C9Fe3O9Te2 (P-1), P = 1.5 GPa
functional: B1WC
calculated band gap: 2.68 eV

CdHg2SSe2 (Cmc21)
functional: HSE06
calculated band gap: 0.62 eV

P7Pt3 (Pc)
functional: r²SCAN+rVV10
calculated band gap: 1.08 eV

Ga3In3P4Sb2 (P3m1), under +1.5% shear between [11-20] and [1-100]
functional: LDA
calculated band gap: 0.00 eV

CsAcPtO3 (C2/m)
functional: HSE06
calculated band gap: 2.02 eV

AsLaNi (P63/mmc)
functional: OFR2
calculated band gap: 0.00 eV

Si2TeS3 (C2)
functional: HSE06
calculated band gap: 2.97 eV

ilmenite-type GeMgO3, uniaxial [0001] strain of -0.5%
functional: LDA
calculated band gap: 3.99 eV
lab value: unstrained GeMgO3 (Pbca): optical gap 5.68 eV (polycrystal, 295 K, diffuse reflectance)